With r2SCAN, we obtain for GeO₈SiSr₄ (F222) (+0.75% [100]/[001] shear strain) a softest optical mode frequency at q = 0 (negative if unstable) of 68.98 cm⁻¹. Calculations on K₄N₈TiU₃ (C2) with r2SCAN shifted to the HSE06 gap yield a refractive index at 589 nm normal to the ab plane of 2.15, a refractive index at 589 nm for light polarized along b of 2.65 and an a-axis refractive index at 589 nm of 2.80. Calculations on cubic ScPd₃(111) on a rhombohedral Cs₂O(0001) substrate with r2SCAN+rVV10 yield a shortest film–substrate distance of 3.39 Å and an interface dipole (ID) of 2.92 eV. Calculations on N₃Ti₂V (P6₃/mmc) with r2SCAN yield a B_0 of 264 GPa. Calculations on Fm-3m Co(100) on I41md TaP(001) with r2SCAN+rVV10 yield a shortest film–substrate distance of 2.39 Å and a work function of the film minus that of the substrate of -0.0863 eV. With r2SCAN+rVV10, we obtain for Cd(0001) on a B-terminated ZrB₂(0001) (aluminium diboride type) substrate a work of separation (WoS) of 2.36 J m⁻², an adhesion work (no more than twice the surface energy of the metal) of 0.92 J m⁻², a contact angle of 0 ° and an interfacial spacing d of 2.27 Å. With r2SCAN, we obtain for a CdGe₂Ho₂(110) slab (P4/mbm) (terminated by a half-occupied layer of Cd over Ho) a Cd surface-atom displacement along the outward normal, referenced to the slab center of -0.04 Å. With r2SCAN, we obtain for C₃Cr₄Mn₂Zn₃ (C2/c) an orbital-resolved DOS at E_F for Cr 3d (eV⁻¹ per Cr atom) of 0.87, an orbital-resolved DOS at E_F for Mn 3d (eV⁻¹ per Mn atom) of 0.33, an orbital-resolved DOS at E_F for Zn 3d (eV⁻¹ per Zn atom) of 0.012 and an orbital-resolved DOS at E_F for C 2p (eV⁻¹ per C atom) of 0.13. Calculations on tetragonal BaCu₂O₂(100) on a foordite SnNb₂O₆(100) substrate with r2SCAN+rVV10 yield a work of interfacial separation of 0.846 J m⁻², a shortest film–substrate distance of 1.87 Å and an interface dipole (ID) of -0.452 eV. Calculations on HfO₄Sn (C2/c) (+0.75% (100) biaxial strain) with r2SCAN (remark: without LO-TO splitting) yield a highest phonon wavenumber at q = 0 (without LO–TO splitting) of 728 cm⁻¹. Calculations on AuBaInPt (R3m) with r2SCAN yield a colour parameter L* of 77, an a* of 6, a b* of 9 and a chroma (C*_ab) of 11. Calculations on InTiF5 (Immm) with r2SCAN+U yield a heat of formation of -3.10 eV atom⁻¹. Calculations on RhPd6Pt (P4/mmm) with r2SCAN yield a density of states at the Fermi energy including spin-orbit interaction of 1.28 per eV per atom. Calculations on Fe₃Ni₂ (P4/mmm) with r2SCAN yield a magnetic moment per atom of 1.95 Bohr magnetons per atom. As measured, Fe0.6Ni0.4 (alloy, Fm-3m) has a saturation moment per atom of 1.82 μB. Calculations on pseudocubic P₄Si₃ (P-43m) with PBEsol yield a modulus of rigidity (Hill average) of 56.07 GPa, a modulus of elasticity (Hill average) of 134.3 GPa, an elastic modulus C11 of 128.3 GPa, an elastic modulus C12 of 47.09 GPa, an elastic modulus C44 of 69.59 GPa and a Poisson's ratio ν_H in the Hill approximation of 0.198. Calculations on Cs₄F₁₉H₂Hf₃Na (P2₁/m) with r2SCAN yield an energy above the ground-state hull of 0.0 meV/atom, an atomization energy per atom of 5.00 eV atom⁻¹, a volumetric mass density of 4.92 g/cm³ and a DFT+SOC formation energy of -3.475 eV atom⁻¹. Calculations on PPd₃Sr₄ (Pmm2) with r2SCAN yield a (ρλ)_max (worst transport axis) of 89.9 ×10⁻¹⁶ Ω m². Calculations on electrons in MgZn2S3 (Cmc21) with r2SCAN + spin-orbit coupling yield a largest ratio of power factor to scattering time at room temperature of 2.0 ×10¹⁰ W/(m K² s), a largest ratio of power factor to scattering time at 600 K of 5.4 ×10¹⁰ W/(m K² s) and a largest ratio of power factor to scattering time at 900 K of 9.7 ×10¹⁰ W/(m K² s). With r2SCAN, we obtain for Ga2O3 (R-3) a shear elastic modulus of 93.7 GPa, an elastic modulus (E) of 242 GPa, a Poisson ratio (ν) of 0.29, a volumetric mass density of 6.17 g/cm³, a bulk modulus of 185 GPa and a universal anisotropy factor A_U of 0.64. Experimentally, Ga2O3 (C2/m) has a Poisson's ratio of 0.31 (single crystal, resonant ultrasound spectroscopy). Experimentally, Ga2O3 (hexagonal) has a density of 6440 kg/m³. Experimentally, Ga2O3 (β, C2/m) has a shear modulus of 88 GPa (298 K, Voigt average of measured single-crystal stiffnesses), a Young's modulus of 261 GPa (single crystal, nanomechanical resonators) and a bulk modulus of 202 GPa. With ensemble Monte Carlo (on r2SCAN's valleys corrected by HSE06), we obtain for Mg₂P₂Sr (P-3m1) (remark: still rising where the simulation ends) a peak electron drift velocity of 1.409 10⁷ cm/s. With r2SCAN+rVV10, we obtain for LiBiOS (Pca21) a volume of 18.5 Å³/atom. With r2SCAN, we obtain for In₂Pd₂Y (P2₁/m) an imaginary part of the interband dielectric function at 0.5 eV of 42, an imaginary part of the interband dielectric function at 0.75 eV of 32, an imaginary part of the interband dielectric function at 1 eV of 26, an imaginary part of the interband dielectric function at 1.25 eV of 25, an imaginary part of the interband dielectric function at 1.5 eV of 24 and an imaginary part of the interband dielectric function at 2 eV of 17. With r2SCAN shifted to the HSE06 gap, we obtain for AgF₄H₂Rb (I222) a long-wavelength refractive index of 1.46, an ε_∞ of 2.14, a refractive index at 589 nm of 1.47, a birefringence Δn at long wavelengths of 0.024, a birefringence at a wavelength of 589 nm of 0.024 and an Abbe coefficient of 77. Calculations on Y(HCO₂)₃ (yttrium formate) (R3m) with r2SCAN (remark: without LO-TO splitting) yield a highest phonon wavenumber at q = 0 (without LO–TO splitting) of 3068 cm⁻¹. With v2-sregTM, we obtain for HfTi4S4Se6 (P3m1) (-1.2% uniaxial strain along [1-100]) a near-Fermi-level density of states (DOS, window half-width ≈ 0.4 eV) of 0.312 states/eV per atom. Calculations on Hf₃Pd₂Si₄ (C2/m) with r2SCAN yield an imaginary part of the interband dielectric function at 3 eV of 14 and an imaginary part of the interband dielectric function at 5 eV of 10. With r2SCAN + spin-orbit coupling, we obtain for MgTiNi2Bi2 (I-42d) a r2SCAN band gap with spin-orbit coupling of 0.37 eV. Calculations on hole carriers in BiMgO₃ (P2₁/c) with r2SCAN + spin-orbit coupling yield a S (600 K, doping 1e+18 cm⁻³) of 746 μV K⁻¹, a S (600 K, doping 1e+19 cm⁻³) of 548 μV K⁻¹, a S (600 K, doping 1e+20 cm⁻³) of 350 μV K⁻¹ and a S (600 K, doping 1e+21 cm⁻³) of 158 μV K⁻¹. With LDA, we obtain for Al₃Co₂Ta (P4/mmm) a volume of 12.6 Å³/atom. Calculations on the (01-1) facet of BaS₂O₇ (barium pyrosulfate) (P-1) (terminated by O over S and 2 O) with r2SCAN yield a surface energy per unit area of 0.24 J m⁻². With PBEsol, we obtain for WCu7 (Fm-3m) a heat of formation of 0.33 eV atom⁻¹. Calculations on TlH₂AsO₄ (thallium dihydrogen arsenate) (Fdd2) with r2SCAN yield an energy offset between the first and second valence bands of 0.00 eV.